PBE+D3 predicts that CuAu-ordered GaP₀.₅As₀.₅ (P4̄m2) ((001)-plane biaxial strain: -3%) (remark: doubtful) has a cell volume per atom of 21 Å^3/atom.
PBE predicts that monoclinic MnCs₂Cl₄ (P2₁/m) has a cell volume per atom of 38 Å^3/atom.
PET-OMat-S+D3(BJ) (machine-learned potential) gives cubic CeO₂ ((001)-plane biaxial strain: +1.5%) a cell volume per atom of 14 Å^3/atom. In experiments on unstrained CeO2 (Fm-3m), the volume is 13.18 Å³/atom (298 K, diffraction).
PET-OMAD-S (machine-learned potential) predicts that LaLuV2O8 (I-4m2) has a cell volume per atom of 14 Å^3/atom.
r2SCAN gives FeO2 (I-42d) a cell volume per atom of 15 Å^3/atom. Measurements on FeO2 (P1) find a volume of 14.21 Å³/atom (diffraction).
r2SCAN gives rhombohedral ordered Ba₀.₅Sr₀.₅ThO₃ (R3) a cell volume per atom of 18 Å^3/atom.
r2SCAN+D4 gives monoclinic AuTeCl (P2₁/m) a cell volume per atom of 28 Å^3/atom.
PBE gives tetragonal AgTcMo₂Ti₄ (P4mm) a cell volume per atom of 16 Å^3/atom.
PBEsol predicts that orthorhombic ReLa₂C₂ (Pnma) has a cell volume per atom of 19 Å^3/atom.
r2SCAN+U+rVV10 predicts that orthorhombic FeNaCl₄ (P2₁2₁2₁) has a cell volume per atom of 25 Å^3/atom. Experiment gives it a volume of 26.45 Å³/atom (diffraction).
r2SCAN predicts that cubic InNb₃ (Pm3̄n) has a cell volume per atom of 19 Å^3/atom. When it is measured, the volume is 18.64 Å³/atom (diffraction).
optB88-vdW predicts that Mg3ZnS4 (P-43m) has a cell volume per atom of 23 Å^3/atom.
r2SCAN+rVV10 gives cubic BaNa₆Cl₈ (Fm3̄m) a cell volume per atom of 25 Å^3/atom.
r2SCAN predicts that cubic HgNi₃N (Pm3̄m) has a cell volume per atom of 11 Å^3/atom.
EAM (force field) predicts that B2 AlCo (+2% [001] uniaxial strain) has a cell volume per atom of 11 Å^3/atom.
PET-OMat-S (machine-learned potential) predicts that rocksalt MgSe (Fm3̄m) has a cell volume per atom of 21 Å^3/atom.
PET-MAD-S 1.6 (machine-learned potential) gives CaF2-type CoSi₂ (+1% [110] uniaxial strain) a cell volume per atom of 13 Å^3/atom. When unstrained CoSi2 (Fm-3m) is measured, the volume is 12.87 Å³/atom (diffraction).
r2SCAN gives tetragonal AlMo (P4/mmm) a cell volume per atom of 15 Å^3/atom.
r2SCAN predicts that rhombohedral Cu₂KGe (R3̄m) has a cell volume per atom of 23 Å^3/atom.
r2SCAN predicts that hexagonal Be₃BaO₄ (P6̄2c) has a cell volume per atom of 11 Å^3/atom.
r2SCAN+D4 predicts that rhombohedral AlLi₄H₃O₂ (R3̄m) has a cell volume per atom of 8 Å^3/atom.
r2SCAN predicts that tetragonal AlLiH₄ (I4̄) has a cell volume per atom of 15 Å^3/atom. In the lab, AlLiH4 (P21/c) shows a volume of 11.47 Å³/atom (diffraction).
PBEsol gives bct Sn (I4/mmm) a cell volume per atom of 26 Å^3/atom. Measurements on it find a volume of 29.51 Å³/atom (diffraction).
r2SCAN+rVV10 gives BaSiOS2 (P21) a cell volume per atom of 24 Å^3/atom.